Calculated properties

| Crystal | Symmetry | Case | experiment | Functional | Remark | Result |
|---|---|---|---|---|---|---|
| Ca3CrN3(110) | Cmcm, #63 | terminated by Ca over N and Ca, from the bulk band edges | - | r²SCAN | - | surface ionization potential 3.19 eV |
| K2NaIn3I6 | C2/m, #12 | - | - | r²SCAN+rVV10 | - | zz component of the K electric-field-gradient tensor in its principal axis system 0.31 ×10²¹ V/m²; electric field gradient asymmetry η at the potassium nucleus 0.45; magnitude of e²qQ/h at the K site 0.456 MHz; K NQR frequency ν_NQR (highest line) 0.235 MHz; zz component of the Na electric-field-gradient tensor in its principal axis system -0.51 ×10²¹ V/m²; electric field gradient asymmetry η at the sodium nucleus 0.15 |
| SrPd | Cmcm | - | - | r²SCAN+rVV10 | - | bulk modulus K 45 GPa |
| CaYMn2O6 | Pmn21 | - | - | r²SCAN+U | - | unscreened plasma frequency 2.60 eV; Fermi velocity vF (rms) 4.33 ×10⁵ m/s; ρ0 × λ 33.9 ×10⁻¹⁶ Ω m²; smallest intraband plasma frequency 2.23 eV; ħω_p (max) 2.80 eV; best-axis ρλ 29.5 ×10⁻¹⁶ Ω m² |
| PrVO4 | I41/amd, #141 | - | - | r²SCAN | - | average self-force constant of Pr 211 N/m; average self-force constant of V 810 N/m; average self-force constant of O 235 N/m |
| wurtzite BeTe | P63mc, #186 | missing beryllium atom (v_Be), at the defect's most favorable μ limit | - | r²SCAN with HSE06 band edges | - | defect formation enthalpy with the Fermi energy at midgap 0.01 eV |
| Ba3Ho4O9 | R32 | - | - | r²SCAN | - | E_form -3.51 eV/atom |
| V2W9Sn | I4/mmm | - | - | r²SCAN | - | bulk modulus K 232 GPa |
| beta-MoB | - | uniaxial strain ∥ [010]: +0.8% | unstrained MoB (I41/amd): volume = 10.23 Å³/atom (diffraction) | HSE | - | V/N 10.2 Å3/atom |
| Ag2BiScSe4 | P2/m, #10 | holes | - | HSE06 with spin–orbit coupling | - | Seebeck coefficient α for a doping density of 1e+18/cm³ at 900 K 406 uV/K; Seebeck coefficient α for a doping density of 1e+19/cm³ at 900 K 368 uV/K; Seebeck coefficient α for a doping density of 1e+20/cm³ at 900 K 215 uV/K; Seebeck coefficient α for a doping density of 1e+21/cm³ at 900 K 96 uV/K |
| a-AlN/Ge7Sn gate stack | - | - | - | dielectric-dependent PBE0 | a learned potential made the glass; this method failed its lab check | calculated band-gap energy of the gate insulator 3.638 eV |
| Li2CaGeSe4 | I-42m | - | - | r²SCAN with spin–orbit coupling | - | energy separation of the spin-split valence bands 0.00 meV; spin-splitting coefficient αVB 0.07 eV Å; magnitude of the conduction-band spin splitting 0.00 meV |
| YAu3Al3 | P21/m | - | - | r²SCAN | - | reflectance dip wavelength 600 nm; dip reflectance 50 % |
| Sr2AgBi | Fm-3m, #225 | - | - | r²SCAN+rVV10 | - | ΔE_hull 78 meV per atom; energy of cohesion 3.12 eV/atom; crystallographic density Dx 6.44 g cm⁻³; formation energy with SOC -0.713 eV/atom |
| C17H17BrN2 | P-1, #2 | - | - | r²SCAN+rVV10 | - | calculated band gap 3.37 eV |
| CaZnGa2Al | I-4m2 | +3% biaxial strain in the (001) plane | - | HISS | - | minimum optical phonon frequency ω_min at the Γ point (imaginary modes negative) 81.61 cm-1 |
| Ba3Bi2O6 | I4/mmm, #139 | - | - | HSE06 with spin–orbit coupling | - | undoped Seebeck coefficient at 600 K 380 uV/K; undoped Seebeck coefficient at 900 K 271 uV/K |
| MgTiRhAl | F-43m, #216 | n-type carriers | - | HSE06 with spin–orbit coupling | - | max. power factor/τ (T = 300 K) 14 ×10¹⁰ W/(m K² s); max. power factor/τ (T = 600 K) 39 ×10¹⁰ W/(m K² s); max. power factor/τ (T = 900 K) 64 ×10¹⁰ W/(m K² s) |
| UBr2Cl2 | C2/m, #12 | - | - | r²SCAN+rVV10 | - | electron effective mass m* 8.20 m0 |
| NpCu2Ge2 | I4/mmm, #139 | - | ordered moment = 1.2 μB (ThCr2Si2 type, for Np) | r²SCAN | - | maximum sphere-projected spin moment 3.76 μB |
| CrB-type MnB | - | - | - | r²SCAN | - | shear modulus G 197 GPa; Young's modulus of elasticity 470 GPa |
| Mg3Pd6Al | P21/m, #11 | - | - | r²SCAN | - | V/N 15.2 Å3/atom |
| ordered Mg0.5Zn0.5Se | P-4m2, #115 | missing zinc atom (v_Zn) | - | r²SCAN+rVV10 with HSE06 band edges | - | unpaired electron count at charge -1 1; unpaired electron count at charge -2 0.00 |
| Y2Ru3Pd | R-3m, #166 | - | - | r²SCAN | - | interband ε2 at 3 eV 16; interband ε2 at 5 eV 7.5 |